| formula | space group | case | functional | result | observed |
|---|---|---|---|---|---|
| rhombohedral MgZnSe2 | R-3m | - | DFT (PBE) | elastic stiffness c11 105.0 GPa; elastic stiffness c12 55.04 GPa; elastic stiffness c13 37.02 GPa; elastic stiffness c33 122.4 GPa; elastic stiffness c44 13.70 GPa | - |
| orthorhombic In3P2As | Imm2 | - | PBE+D2 | calculated E_g^dir 0.290 eV | - |
| lithium fluoride | - | - | PBE+D3 | volume 8.1 Å3/atom | volume 8.17 Å³/atom (diffraction) |
| hexagonal Zr2TiB6 | P6/mmm | - | r2SCAN meta-GGA | shear modulus 243.9 GPa; E 551 GPa | - |
| B3 zinc(II) oxide | - | +1.8% shear strain between [001] and [110] | MACE-MPA-0 (machine-learned potential) | strain energy 0.814 meV/atom; σ_shear 1.165 GPa | - |
| rhombohedral P8S3 | R3 | - | r2SCAN+rVV10 | calculated Kane energy E_P of the lowest direct interband transition 0.27 eV | - |
| gamma-TiCu | - | at 3 GPa | DFT (PBEsol) | a-axis lattice constant 3.057 angstrom; unit-cell parameter c 5.800 angstrom; crystal density 6.825 g/cm^3; average nearest-neighbor distance 2.548 angstrom; distance from titanium to the closest atom in its first coordination shell 2.588 angstrom; maximum first-shell Ti–neighbour separation r_max 3.105 angstrom | TiCu (amorphous) at ambient pressure: density 6.25 g/cm³; TiCu (γ, B11, P4/nmm) at ambient pressure: a = 3.12, c = 5.9 Å |
| monoclinic NaLu2HF6 | Cm | - | r2SCAN meta-GGA | volume 11.7 Å3/atom | - |
| orthorhombic Sr2SnS4 | Ama2 | - | r2SCAN+rVV10 | formation energy per atom -1.65 eV per atom | - |
| hexagonal Ti3IrC2 | P63/mmc | - | r2SCAN, from the optical spectrum | free-carrier plasma energy 3.49 eV | - |
| orthorhombic CaLaB8 | Cmmm | - | DFT (PBE) | crystal density 4.07 g/cm^3; ΔE vs. competing phases 14 meV/atom; E_coh 6.09 eV per atom; D(E_F) 0.17 per eV per atom | - |
| cubic Pd2MnPb | Fm-3m | - | r2SCAN meta-GGA | magnetic moment 1.12 μB/atom | - |
| YMnGe | P4/nmm | - | r2SCAN meta-GGA | ΔE vs. competing phases -48 meV/atom; D(E_F) 0.25 per eV per atom | - |
| cubic Ba2BiScO6 | Fm-3m | - | r2SCAN+rVV10 | crystal density 7.11 g/cm^3; ΔE vs. competing phases -113 meV/atom; E_coh 5.59 eV per atom | - |
| SrTaSbO6 | P312 | - | r2SCAN meta-GGA | magnetic moment 0.00 μB/atom | - |
| orthorhombic NaPbBi | Cmmm | - | r2SCAN+rVV10 | formation energy per atom -0.24 eV per atom | - |
| tetragonal ThSnPo | I4/mmm | - | r2SCAN meta-GGA | intraband plasma energy at the r2SCAN level 2.80 eV; 300 K resistivity of 8-nm-wide square nanowires calculated with the r²SCAN functional 69.9 μΩ·cm; phonon-limited resistivity at 77 K from the Ziman formula (r2SCAN) 5.75 μΩ·cm; phonon-limited temperature coefficient of resistivity α (r2SCAN, 300 K) 0.35 % per K; Drude mean free time of electrons at 300 K from the r2SCAN functional 21.8 fs; r2SCAN electrical resistivity anisotropy ratio (max/min) 5.35 | - |
| rhombohedral Co3ZnH | R3m | - | DFT (PBEsol) | crystal density 8.84 g/cm^3; D(E_F) 0.64 per eV per atom | - |
| tetragonal WRu2 | I4/mmm | - | r2SCAN+SOC | mean density of states in a window of roughly ±0.2 eV centred on E_F 1.168 states/eV per atom; mean magnitude of the group velocity on the Fermi surface 4.182 10⁵ m/s | - |
| cubic Be4TeS3 | P-43m | - | PET-OMAD-S (machine-learned potential) | K_0 81 GPa | - |
| monoclinic NiVSiO5 | Cc | - | r2SCAN+U | crystal density 4.09 g/cm^3 | - |
| orthorhombic Pt(CN)2 | Cmmm | - | r2SCAN meta-GGA | volume 17.9 Å3/atom | - |
| RbLuHfO4 | Pmc21 | - | HSEsol | formation energy per atom -3.24 eV per atom | - |
| cotunnite-type calcium dichloride | Pnma | - | DD-r2SCANH | calculated E_gap 8.12 eV | CaCl2 (Pnnm): band gap 10.5 eV (single crystal, XPS and quantum yield) |
| trigonal BaPb2I6 | P-31m | - | r2SCAN+rVV10 | frequency of the lowest-lying optical mode -8 cm^-1; highest phonon frequency 124 cm^-1 | - |
| rhombohedral LiZn4Sb3 | R-3m | - | DFT (PBE) | crystal density 5.58 g/cm^3; ΔE vs. competing phases 52 meV/atom; E_coh 1.87 eV per atom; D(E_F) 0.16 per eV per atom | - |
| Sc3AlN | Pm-3m | - | r2SCAN meta-GGA | bulk resistivity at room temperature 22.9 μΩ·cm | Sc3AlN (Pm-3m): resistivity 41.2 μΩ cm (single crystal, film, 295 K) |
| orthorhombic MgGa2Si2O8 | Cmce | - | r2SCAN meta-GGA | maximum eigenvalue of the hole effective-mass tensor 36.51 m_e; splitting between the top two valence bands at the VBM 0.06 eV; minimum energy separation to the next conduction band for states near the CBM 2.55 eV; smallest energy separation to the next band among states near the valence band maximum 0.00 eV; absolute CBM offset between spin channels 0.00 eV; abs(E_v↑ − E_v↓) 0.00 eV | - |
| tetragonal BaZnPF | P4/nmm | - | r2SCAN+rVV10 | magnetic moment 0.00 μB/atom | - |
| monoclinic Cs2Ba3I8 | C2 | - | r2SCAN+rVV10 | magnetic moment 0.00 μB/atom | - |
| rhombohedral Ca4Ni3C8 | R-3m | no spin | r2SCAN+rVV10 | crystal density 2.59 g/cm^3; E_coh 5.56 eV per atom; D(E_F) 0.70 per eV per atom | - |
| ScAuGe | P-6m2 | - | r2SCAN meta-GGA | volume 18.6 Å3/atom | ScAuGe (P63mc): volume 18.34 Å³/atom (diffraction) |